Computed values

formula; space group; case; method; result; experiment
β-BiI; C2/m, monoclinic; -; r2SCAN+rVV10; average electron effective mass 0.22 m_e; electron mass = 0.15 m_e (2.6e+18 carriers per cm³, in the basal plane, Shubnikov-de Haas cyclotron mass)
TlBiSe2; Amm2; -; DFT-PBE; "mass density 7.15 g/cm3; formation energy with respect to competing phases 95 meV atom⁻¹; atomisation energy per atom 2.80 eV atom⁻¹"; -
BaHgO2; R-3m, rhombohedral; -; DFT-PBEsol; "isotropic shear modulus μ (Hill approximation) 11.52 GPa; aggregate Young's modulus Y (VRH) 32.20 GPa; elastic stiffness constant C11 63.86 GPa; elastic stiffness constant C12 31.86 GPa; elastic stiffness constant C13 45.24 GPa"; -
BaAuPb; P-6m2, hexagonal; -; DFT-r2SCAN; "mass density 9.46 g/cm3; atomisation energy per atom 3.48 eV atom⁻¹; Fermi-level density of states 0.36 per eV per atom"; -
Ba2PtAg; Amm2, orthorhombic; -; DFT-r2SCAN; volume 32.4 A^3/atom; -
Ba4Al3B3O13; P-43n, cubic; -; DFT-r2SCAN; net magnetic moment μ 0.00 Bohr magnetons per atom; -
MnHPO4·H2O; Ama2; -; r2SCAN+U+rVV10; "maximum atomic magnetic moment μ_max 4.22 μ_B; magnetization 0.00 T; ferromagnetic stabilization energy relative to the lowest competing magnetic order -10 meV per magnetic atom"; -
Li2BaSrSb2; P63/mmc, hexagonal; -; r2SCAN+rVV10; net magnetic moment μ 0.00 Bohr magnetons per atom; -
ZnCl2; P42/nmc, tetragonal; -; rev-vdW-DF2; net magnetic moment μ 0.00 Bohr magnetons per atom; -
TbRe2AlC; Cmcm; -; PET-OMat, quasi-harmonic to first order, on a structure that the potential relaxed and DFT didn't; "orientationally averaged coefficient of linear thermal expansion α at room temperature from a machine-learned interatomic potential 6.6 ppm/°C; αa(300 K) from a machine-learned interatomic potential 33.8 ppm/°C; b-axis CTE at room temperature (ML potential) -4.0 ppm/°C; MLIP-predicted c-axis CTE at room temperature -10.1 ppm/°C"; -
InAl2As3; Imm2, orthorhombic; -; GLLB-SC; calculated lowest direct band-gap energy E_dir 2.099 eV; -
RbZnSb; P63/mmc, hexagonal; -; r2SCAN+rVV10; B0 30 GPa; -
Mo2Ru5BeB2; P4/mbm, tetragonal; -; DFT-r2SCAN; net magnetic moment μ 0.00 Bohr magnetons per atom; -
monoclinic NaMnO2; -; -; DFT-r2SCAN; calculated direct band gap 2.07 eV; -
RbGaSi2Te6; P1, triclinic; -; r2SCAN+rVV10; formation energy from the elements -0.42 eV atom⁻¹; -
EuAuSb; P63/mmc, hexagonal; -; DFT-r2SCAN; "mass density 9.67 g/cm3; formation energy with respect to competing phases -76 meV atom⁻¹; atomisation energy per atom 3.71 eV atom⁻¹; Fermi-level density of states 0.13 per eV per atom"; -
defect chalcopyrite HgIn2Se4; -; -; DFT-HSE06; calculated band-gap energy 1.49 eV; band gap = 1.58 eV (experimental column of Table 2)
CaGe(BO3)2; R-3; -; DFT-r2SCAN; volume 10.0 A^3/atom; -
ScI3Cl2; C2/c; -; r2SCAN+rVV10; "minimum optical vibrational frequency 25 cm⁻¹; maximum phonon frequency ω_max at Γ (with NAC) 356 cm⁻¹"; -
Mo2ZrTiN4; P4mm, tetragonal; -; SevenNet-l3i5 (machine-learned potential); lowest ω_opt(Γ) (< 0 if imaginary) -133.9 cm⁻¹; -
Cu5Ni2O7; P1; -; DFT-r2SCAN; formation energy from the elements -0.84 eV atom⁻¹; -
NbMoTe; P4/nmm; -; r2SCAN+rVV10; "mass density 8.44 g/cm3; atomisation energy per atom 5.28 eV atom⁻¹; Fermi-level density of states 0.50 per eV per atom"; -
BaAlSn; P-6m2, hexagonal; -; DFT-r2SCAN; "mass density 4.80 g/cm3; formation energy with respect to competing phases 10 meV atom⁻¹; atomisation energy per atom 3.53 eV atom⁻¹; Fermi-level density of states 0.51 per eV per atom"; -
hexagonal GaTe; -; isolated sheet, number of layers: 3; rSCAN; calculated lowest direct band-gap energy E_dir 1.371 eV; GaTe (P63/mmc): smallest direct gap = 1.45 eV (film, optical transmission)
L21 HfPd2Ga; -; -; DFT-PBEsol; formation energy from the elements -0.76 eV atom⁻¹; -
V5W7Os4; P2, monoclinic; -; DFT-PBE; formation energy from the elements -0.16 eV atom⁻¹; -
Mn2SbN3; Cmc21, orthorhombic; -; r2SCAN+rVV10; net magnetic moment μ 0.00 Bohr magnetons per atom; -
Al; Fm-3m; +0.8% biaxial strain in the (111) plane; DFT (LDA); "density of electronic states g(E) within roughly 0.2 eV on either side of the Fermi level 0.385 states/eV per atom; average electron speed at the Fermi level 14.95 10⁵ m/s; directionally averaged bare plasma frequency 12.60 eV; basal-plane Drude plasma energy ħω_p 12.66 eV; Drude ħω_p (c-axis component) 12.48 eV; ⟨ρλ⟩ (orientational average) 4.907 10⁻¹⁶ Ω m²"; unstrained Al (Fm-3m): plasma energy = 14.98 eV, plasma energy = 12.5 eV (Drude fit to optical data), plasma energy = 14.76 eV (Drude parameter), product of resistivity and mean free path = 7.6 10⁻¹⁶ Ω m² (single crystal, by Fuchs' model, residual resistivity against thickness)
B3 AlP; -; under an applied pressure of 8 GPa; DFT-PBEsol; "direction-averaged hole mass mh (harmonic mean) 0.358 m_e; isotropic shear modulus μ (Hill approximation) 44.42 GPa; aggregate Young's modulus Y (VRH) 118.4 GPa; elastic stiffness constant C11 156.0 GPa; elastic stiffness constant C12 99.34 GPa"; -
Tl2Ge2Te3; R-3m, rhombohedral; -; r2SCAN+rVV10; formation energy from the elements -0.13 eV atom⁻¹; -
SnTe; Pnma, orthorhombic; -; DFT-HSE06; calculated band-gap energy 0.47 eV; SnTe (NaCl type, Fm-3m): band gap = 0.3 eV
K2MgF4; I4/mmm; -; DFT-r2SCAN; lowest ω_opt(Γ) (< 0 if imaginary) 120.4 cm⁻¹; -